First-principles data

When ε-zirconium dihydride (ZrH2) (at 5 GPa) is calculated with PET-OMAD-S (machine-learned potential), the frequency of the lowest Γ-point optical mode (negative values denote imaginary frequencies) is 1112 1/cm, the average linear thermal expansion coefficient at 300 K is 5.608 ×10⁻⁶ K⁻¹, the thermodynamic Grüneisen parameter γth at 300 K is 1.421, the heat capacity at constant pressure (300 K) is 29.097 J/(mol K) and the entropy S at T = 298.15 K is 33.36 J/(mol K). In experiments on ZrH2 (I4/mmm) at ambient pressure, the linear thermal expansion coefficient is 9.3 10⁻⁶/K (polycrystal, 297 to 573 K, X-ray diffraction), the heat capacity is 30.96 J/(mol K) (298 K) and the standard entropy is 35 J/(mol K) (single crystal, 298 K).
We ran PET-OMAD-S (machine-learned potential) on nickeline (nickel arsenide) (NiAs) [P63/mmc] (at 8 GPa) and found that its frequency of the lowest Γ-point optical mode (negative values denote imaginary frequencies) is 152.3 1/cm, its average linear thermal expansion coefficient at 300 K is 11.92 ×10⁻⁶ K⁻¹, its thermodynamic Grüneisen parameter γth at 300 K is 2.218, its heat capacity at constant pressure (300 K) is 47.50 J/(mol K) and its entropy S at T = 298.15 K is 63.42 J/(mol K). Measurements on NiAs (P63/mmc) at ambient pressure find a standard entropy of 45.38 J/(mol K) (single crystal, 298.15 K).
We ran PET-OMAD-S (machine-learned potential) on ScNi2Ga [Fm-3m] and found that its frequency of the lowest Γ-point optical mode (negative values denote imaginary frequencies) is 121.1 1/cm, its average linear thermal expansion coefficient at 300 K is 14.63 ×10⁻⁶ K⁻¹, its thermodynamic Grüneisen parameter γth at 300 K is 2.060, its heat capacity at constant pressure (300 K) is 96.48 J/(mol K) and its entropy S at T = 298.15 K is 133.08 J/(mol K).
We ran PET-OMAD-S (machine-learned potential) on marcasite ruthenium diphosphide (RuP2) and found that its frequency of the lowest Γ-point optical mode (negative values denote imaginary frequencies) is 165.2 1/cm, its average linear thermal expansion coefficient at 300 K is 4.785 ×10⁻⁶ K⁻¹, its thermodynamic Grüneisen parameter γth at 300 K is 1.037, its heat capacity at constant pressure (300 K) is 62.97 J/(mol K) and its entropy S at T = 298.15 K is 60.39 J/(mol K).
When tetragonal ordered Ga0.25Al0.75As [P-4m2] is calculated with DFT-PBEsol, the frequency of the lowest Γ-point optical mode (negative values denote imaginary frequencies) is 72.59 1/cm, the average linear thermal expansion coefficient at 300 K is 4.455 ×10⁻⁶ K⁻¹, the thermodynamic Grüneisen parameter γth at 300 K is 0.588, the heat capacity at constant pressure (300 K) is 44.86 J/(mol K) and the entropy S at T = 298.15 K is 58.06 J/(mol K).
We ran DFT-PBEsol on rhombohedral LiSe2Y [R-3m] and found that its frequency of the lowest Γ-point optical mode (negative values denote imaginary frequencies) is 130.2 1/cm, its average linear thermal expansion coefficient at 300 K is 20.74 ×10⁻⁶ K⁻¹, its basal-plane linear expansion coefficient α⊥ at 300 K is 16.60 ×10⁻⁶ K⁻¹, its c-axis coefficient of thermal expansion (CTE) at 300 K is 29.03 ×10⁻⁶ K⁻¹, its thermodynamic Grüneisen parameter γth at 300 K is 1.568 and its heat capacity at constant pressure (300 K) is 97.80 J/(mol K).
We ran PET-OMAD-S (machine-learned potential) on NbWMo2 [Cmmm] and found that its frequency of the lowest Γ-point optical mode (negative values denote imaginary frequencies) is 96.65 1/cm, its average linear thermal expansion coefficient at 300 K is 5.168 ×10⁻⁶ K⁻¹, its thermodynamic Grüneisen parameter γth at 300 K is 1.511, its heat capacity at constant pressure (300 K) is 94.24 J/(mol K) and its entropy S at T = 298.15 K is 122.12 J/(mol K).
When tetragonal C3HfZr2 [I4/mmm] is calculated with DFT-PBEsol, the frequency of the lowest Γ-point optical mode (negative values denote imaginary frequencies) is 152.1 1/cm, the average linear thermal expansion coefficient at 300 K is 5.346 ×10⁻⁶ K⁻¹, the thermodynamic Grüneisen parameter γth at 300 K is 1.556, the heat capacity at constant pressure (300 K) is 114.18 J/(mol K) and the entropy S at T = 298.15 K is 107.40 J/(mol K).
We ran PET-OMAD-S (machine-learned potential) on cubic cadmium(II) fluoride (CdF2) and found that its frequency of the lowest Γ-point optical mode (negative values denote imaginary frequencies) is 217.8 1/cm, its average linear thermal expansion coefficient at 300 K is 18.91 ×10⁻⁶ K⁻¹, its thermodynamic Grüneisen parameter γth at 300 K is 2.107, its heat capacity at constant pressure (300 K) is 69.96 J/(mol K) and its entropy S at T = 298.15 K is 85.62 J/(mol K). When it is measured, the linear thermal expansion coefficient is 22 10⁻⁶/K (fluorite, single crystal, 295 K), the Grüneisen parameter is 2.45, the heat capacity is 66 J/(mol K) (298 K) and the standard entropy is 77 J/(mol K) (298 K).
When B20 ruthenium monosilicide (RuSi) is calculated with DFT-PBEsol, the frequency of the lowest Γ-point optical mode (negative values denote imaginary frequencies) is 162.3 1/cm, the average linear thermal expansion coefficient at 300 K is 5.643 ×10⁻⁶ K⁻¹, the thermodynamic Grüneisen parameter γth at 300 K is 1.417, the heat capacity at constant pressure (300 K) is 43.20 J/(mol K) and the entropy S at T = 298.15 K is 44.88 J/(mol K).
When IrO2 [P42/mnm] is calculated with PET-OMAD-S (machine-learned potential), the frequency of the lowest Γ-point optical mode (negative values denote imaginary frequencies) is 165.2 1/cm, the average linear thermal expansion coefficient at 300 K is 2.293 ×10⁻⁶ K⁻¹, the thermodynamic Grüneisen parameter γth at 300 K is 0.709, the heat capacity at constant pressure (300 K) is 51.90 J/(mol K) and the entropy S at T = 298.15 K is 49.62 J/(mol K). In experiments on it, the linear thermal expansion coefficient is 3.8 10⁻⁶/K (in the basal plane, 300 K), the heat capacity is 60 J/(mol K) (298.15 K) and the standard entropy is 51 J/(mol K) (tetragonal, 298 K).
We ran DFT-PBEsol on orthorhombic Al2Cu [Immm] and found that its frequency of the lowest Γ-point optical mode (negative values denote imaginary frequencies) is 142.0 1/cm, its average linear thermal expansion coefficient at 300 K is 18.91 ×10⁻⁶ K⁻¹, its thermodynamic Grüneisen parameter γth at 300 K is 2.264, its heat capacity at constant pressure (300 K) is 72.18 J/(mol K) and its entropy S at T = 298.15 K is 92.91 J/(mol K). In experiments on Al2Cu (I4/mcm), the linear thermal expansion coefficient is 16.1 10⁻⁶/K and the heat capacity is 73.56 J/(mol K) (290 to 373 K, mean over 17-100 C).
When B20 AlPt (at 7.5 GPa) is calculated with DFT-PBEsol, the frequency of the lowest Γ-point optical mode (negative values denote imaginary frequencies) is 109.3 1/cm, the average linear thermal expansion coefficient at 300 K is 7.606 ×10⁻⁶ K⁻¹, the thermodynamic Grüneisen parameter γth at 300 K is 2.030, the heat capacity at constant pressure (300 K) is 45.64 J/(mol K) and the entropy S at T = 298.15 K is 58.68 J/(mol K).
When rhombohedral KLaTe2 [R-3m] is calculated with DFT-PBEsol, the frequency of the lowest Γ-point optical mode (negative values denote imaginary frequencies) is 87.80 1/cm, the average linear thermal expansion coefficient at 300 K is 18.35 ×10⁻⁶ K⁻¹, the thermodynamic Grüneisen parameter γth at 300 K is 1.346, the heat capacity at constant pressure (300 K) is 100.12 J/(mol K) and the entropy S at T = 298.15 K is 186.80 J/(mol K).
We ran DFT-PBEsol on Ga3AlSb4 [P-4m2] and found that its frequency of the lowest Γ-point optical mode (negative values denote imaginary frequencies) is 49.90 1/cm, its average linear thermal expansion coefficient at 300 K is 5.958 ×10⁻⁶ K⁻¹, its thermodynamic Grüneisen parameter γth at 300 K is 0.689, its heat capacity at constant pressure (300 K) is 189.04 J/(mol K) and its entropy S at T = 298.15 K is 298.64 J/(mol K).
When K2PtBr4 [P4/mmm] is calculated with PET-OMAD-S (machine-learned potential), the frequency of the lowest Γ-point optical mode (negative values denote imaginary frequencies) is 48.36 1/cm, the average linear thermal expansion coefficient at 300 K is 50.72 ×10⁻⁶ K⁻¹, the basal-plane linear expansion coefficient α⊥ at 300 K is 14.69 ×10⁻⁶ K⁻¹, the c-axis coefficient of thermal expansion (CTE) at 300 K is 122.8 ×10⁻⁶ K⁻¹, the thermodynamic Grüneisen parameter γth at 300 K is 1.450 and the heat capacity at constant pressure (300 K) is 181.16 J/(mol K).